DFT results

monoclinic MgPd5As2 (magnesium palladium arsenide) [#12]
functional: r2SCAN meta-GGA
mean Bader basin volume (Mg): 5.5 Å³
mean Bader basin volume (Pd): 17.5 Å³
mean Bader basin volume (As): 16.5 Å³

monoclinic Sr6Te5 (strontium telluride) [#12]
functional: r2SCAN+rVV10
nearest neighbours (Sr–Te): 3.30 Å

monoclinic Ba6Te5 (barium telluride) [#12]
functional: r2SCAN+rVV10
formation energy: -1.88 eV/atom

HgBeTe2 [I-42d]
functional: r2SCAN meta-GGA
formation energy: -0.32 eV/atom

hexagonal Re2C (rhenium carbide) [#194], (20-23) surface
functional: r2SCAN meta-GGA
surface energy: 3.95 J/m2

tetragonal Cr-Ni-Rh compound Cr2NiRh5 [#139]
functional: r2SCAN meta-GGA
mean Bader charge (Cr): 0.99 e
mean Bader charge (Ni): 0.02 e
mean Bader charge (Rh): -0.40 e

tetragonal Mg-Rh-Cu compound Mg3Rh2Cu [#123]
functional: r2SCAN meta-GGA
field gradient Vzz (Rh): 0.87 ×10²¹ V/m²
field gradient's asymmetry (Rh): 0.00
field gradient Vzz (Cu): -4.11 ×10²¹ V/m²
field gradient's asymmetry (Cu): 0.00
quadrupole coupling size (Cu): 21.8 MHz
highest NQR line (Cu): 10.9 MHz

tetragonal ordered Hg0.5Cd0.5Te [#122], at T = 300 K
functional: r2SCAN+rVV10
frequency below which heat is carried (50%): 17 cm-1
frequency below which heat is carried (90%): 76 cm-1

monoclinic SbF4 [#14]
functional: r2SCAN+rVV10 shifted to the HSE06 gap
onset of direct absorption at 1 per μm: 5.13 eV
theoretical onset above band gap: 0.24 eV
onset of direct absorption at 10 per μm: 5.66 eV
direct absorption at 589 nm: 0.00 per μm
efficiency of an ideal solar cell 0.5 μm thick by direct absorption: 0.0 %

triclinic SrCeEuNbO6 [#2]
functional: r2SCAN+U
other spins edge below the valence band top: 3.54 eV
other spins edge above the conduction band bottom: 0.02 eV

trigonal CaCu2S2 (calcium copper sulfide) [#164], Cu interstitial
functional: HSE06 hybrid DFT
transition level above valence band (+1/0): 2.31 eV
transition level below conduction band (+1/0): 0.11 eV

amorphous Si86Mg14 oxynitride with 20% N
functional: r2SCAN+rVV10
remark: a learned potential made the glass
harmonic heat capacity (100 K): 0.241 J/(g K)
harmonic heat capacity (150 K): 0.398 J/(g K)
harmonic heat capacity (200 K): 0.533 J/(g K)
harmonic heat capacity (250 K): 0.646 J/(g K)
harmonic heat capacity (300 K): 0.741 J/(g K)
harmonic heat capacity (400 K): 0.884 J/(g K)

ZrS (zirconium sulfide), (100) film, approximately 9 Å thick, with Te on the outermost S sites
functional: TM
density of states within about 0.2 eV of the Fermi level: 0.766 states/eV per atom

cuprite Cu2O, Cu interstitial, in the growth regime where the defect forms most readily
functional: r2SCAN with HSE06 band edges
formation energy with Fermi level at valence band top (charge +1): 0.90 eV
formation energy with Fermi level at valence band top (charge 0): 2.78 eV

MgIn2Te2Se2 [C2], electrons
functional: HSE06 + spin-orbit coupling
highest power factor over relaxation time (with a coefficient of at least 100 microvolt per K, 300 K): 1.7 ×10¹⁰ W/(m K² s)
highest power factor over relaxation time (with a coefficient of at least 100 microvolt per K, 600 K): 5.0 ×10¹⁰ W/(m K² s)
highest power factor over relaxation time (with a coefficient of at least 100 microvolt per K, 900 K): 21 ×10¹⁰ W/(m K² s)

monoclinic Sc17Ti18N36 (scandium titanium nitride) [#12], pH: 7
functional: a Pourbaix diagram (r2SCAN, with tabulated energies of ions and oxides)
driving force to decompose in water at pH 7 and 1.23 V: 3.23 eV per atom
share of its atoms other than O and H that dissolve or leave as gas at pH 7 and 1.23 V: 51 %
volume of the solids with oxygen that it turns into at pH 7 and 1.23 V, over its own: 1.6